First-principles data

According to r²SCAN, Cu5Sn in No. 216 has an average volume per atom of 13.4 Å3/atom.

At the r²SCAN level, RbAuS in Cmcm shows an average volume per atom of 30.3 Å3/atom. Experiment gives it a volume of 29.63 Å³/atom (diffraction).

At the r2SCAN+rVV10 level, C15H13Cl4N3Zn in No. 44 shows an average volume per atom of 12.1 Å3/atom. When it is measured, the volume is 12.54 Å³/atom (293 K, diffraction).

According to r²SCAN, Ba2TiO4 in No. 14 has an average volume per atom of 17.8 Å3/atom. Experimentally, Ba2TiO4 (P21/c) has a volume of 17.61 Å³/atom (diffraction).

At the r²SCAN level, Ni3Ir2Zn in No. 2 shows an average volume per atom of 12.3 Å3/atom.

According to r²SCAN, CaW3O9 in No. 11 has an average volume per atom of 12.7 Å3/atom.

According to PBEsol, ordered SrTe0.25Se0.75 in No. 123 has an average volume per atom of 31.4 Å3/atom.

At the r2SCAN+rVV10 level, K2CaZnBi2 in No. 72 shows an average volume per atom of 34.8 Å3/atom.

At the r²SCAN level, NiPtZn in C2/m shows an average volume per atom of 13.0 Å3/atom.

According to LDA, ordered TiS0.5Se0.5Te in No. 156 ((0001) in-plane biaxial strain of -2.4%) has an average volume per atom of 21.4 Å3/atom.

According to r²SCAN, Pr2BiN in No. 129 has an average volume per atom of 27.0 Å3/atom.

According to r²SCAN, Cs2KZrOH5 in No. 107 (+1% strain applied along the [100] axis) has an average volume per atom of 20.8 Å3/atom.

According to MACE-MPA-0 (machine-learned potential), RuB2 in No. 59 ((100) in-plane biaxial strain of -1%) has an average volume per atom of 8.8 Å3/atom. Experiment gives unstrained RuB2 (Pmmn) a volume of 8.97 Å³/atom (diffraction).

According to MACE-MPA-0+D3(BJ) (machine-learned potential), C2H6Zn in No. 14 (2 GPa) (remark: doubtful: it relaxed to a cell whose proportions differ from the given one's by over 8%) has an average volume per atom of 9.4 Å3/atom.

According to LDA, In3BO3 in No. 176 has an average volume per atom of 15.5 Å3/atom.

At the r²SCAN level, ZrTaGa in No. 129 shows an average volume per atom of 19.0 Å3/atom.

According to PBEsol, SrLa2Si2S2 in No. 166 has an average volume per atom of 23.6 Å3/atom.

According to PBEsol, Ba4Bi3HgO12 in No. 167 has an average volume per atom of 15.9 Å3/atom.

According to r2SCAN+rVV10, YScSb2 in No. 166 has an average volume per atom of 27.3 Å3/atom.

According to r2SCAN+rVV10, Cu2HgSiSeS3 in No. 31 has an average volume per atom of 19.7 Å3/atom.

At the r2SCAN+rVV10 level, CsAg2VSe4 in No. 40 shows an average volume per atom of 29.1 Å3/atom.

At the r²SCAN level, a random solid solution of Cu2SiSe1.5S1.5 in No. 9 shows an average volume per atom of 19.0 Å3/atom.

According to r²SCAN, CsBC3BrF9 in No. 198 has an average volume per atom of 15.9 Å3/atom.

According to r²SCAN, CaTiC in No. 67 has an average volume per atom of 21.0 Å3/atom.